DFT results

Q: What does DFT (PBEsol) give for tetragonal InN₂Sc [#115] (+2% biaxial strain in the (001) plane, other dimensions held)?
A: The calculated smallest direct gap is 1.785 eV.

Q: What does PBE0@PBE give for wurtzite GaN [P63mc] (at 12 GPa)?
A: The calculated smallest direct gap is 4.330 eV.
In experiments on GaN (hexagonal, P63mc) at ambient pressure, the band gap is 3.5 eV (0 K).

Task: estimate the GW (G0W0@PBE) result for KI [Fm-3m] (at 3 GPa).
Answer: calculated smallest direct gap 6.389 eV
As measured, KI (Fm-3m) at ambient pressure has a band gap of 6.3 eV (direct).

Task: estimate the DFT (PBEsol) result for tetragonal In₂N₄ScY [#119].
Answer: calculated smallest direct gap 1.301 eV

Q: What does PBE0@PBE give for TlYTe2 [R-3m]?
A: The calculated smallest direct gap is 2.531 eV.

Task: estimate the HSE06@PBE result for Au3TaS2Te2 [Cmm2] (-0.8% biaxial strain in the (010) plane).
Answer: calculated smallest direct gap 1.956 eV

Task: estimate the HSE06@PBE result for an isolated sheet of tetragonal CdCl₂ [#115] (2 layers).
Answer: calculated smallest direct gap 4.651 eV
In the lab, bulk CdCl2 (R-3m) shows a band gap of 6.4 eV (single crystal, near-normal-incidence reflectance).

Task: estimate the LAK result for trigonal GaHSnSr [#156] (on the lattice of BaGaSnH).
Answer: calculated smallest direct gap 0.392 eV

Q: What does GW (G0W0@PBE) give for wurtzite AlN (+2.4% uniaxial strain along [1-100], other dimensions held)?
A: The calculated smallest direct gap is 5.634 eV.
In the lab, unstrained AlN (2H, P63mc) shows a band gap of 6.2 eV (300 K).

Task: estimate the PBE0 result for tetragonal As₂In₃Sb [#119] (remark: doubtful: the run may have ended in a false, metastable or unconverged electronic or spin state).
Answer: calculated smallest direct gap 0.261 eV

Task: estimate the revPBE result for ilmenite-type MgSnO3 [R-3].
Answer: calculated smallest direct gap 3.093 eV

Task: estimate the GW (G0W0@PBEsol) result for cubic BaBrI [#216] (at 8 GPa).
Answer: calculated smallest direct gap 5.543 eV
Experiment gives BaBrI (Pnma) at ambient pressure an optical gap of 5.3 eV (78 K).

Task: estimate the HSE06@PBE result for monoclinic CO₆Si₂ [#5] (at 8 GPa).
Answer: calculated smallest direct gap 9.123 eV

Task: estimate the HSE06@PBE result for tetragonal GeO₄Sn [#119].
Answer: calculated smallest direct gap 3.615 eV

Task: estimate the B3PW91 result for rock-salt PbSe [Fm-3m].
Answer: calculated smallest direct gap 1.131 eV
Experimentally, PbSe (Fm-3m) has a smallest direct gap of 0.29 eV (rocksalt, 300 K).

Q: What does DFT (PBEsol) give for rhombohedral Al₂BaO₆Zr [#155]?
A: The calculated smallest direct gap is 3.121 eV.

Q: What does RPBE give for hexagonal Br₃La [#176]?
A: The calculated smallest direct gap is 2.863 eV.
When it is measured, the band gap is 5.9 eV.

Task: estimate the HSE03 result for orthorhombic CdP₂ [#33].
Answer: calculated smallest direct gap 2.328 eV
As measured, CdP2 (P43212) has a band gap of 2.06 eV (single crystal, 300 K).

Q: What does HSE06@PBE give for cubic MgS₈Y₄Zn [#216] (+1.5% uniaxial strain along [111])?
A: The calculated smallest direct gap is 2.166 eV.

Task: estimate the DFT (PBEsol) result for AlBNP [P3m1] (-1% uniaxial strain along [11-20]).
Answer: calculated smallest direct gap 1.201 eV

Task: estimate the GW (G0W0@PBE) result for cubic F₂Sr [#225] (at 10 GPa).
Answer: calculated smallest direct gap 10.89 eV

Q: What does HSE06@PBE give for tetragonal AlAs₂B [#115] (+0.5% uniaxial strain along [100])?
A: The calculated smallest direct gap is 1.329 eV.

Q: What does GW (G0W0@PBE) give for tetragonal PtS (+1.5% uniaxial strain along [001])?
A: The calculated smallest direct gap is 1.114 eV.
When unstrained PtS (tetragonal, B17, P42/mmc) is measured, the optical gap is 0.8 eV (polycrystal).

Task: estimate the HSE06 hybrid DFT result for tetragonal CdS₂Zn [#115].
Answer: calculated smallest direct gap 2.639 eV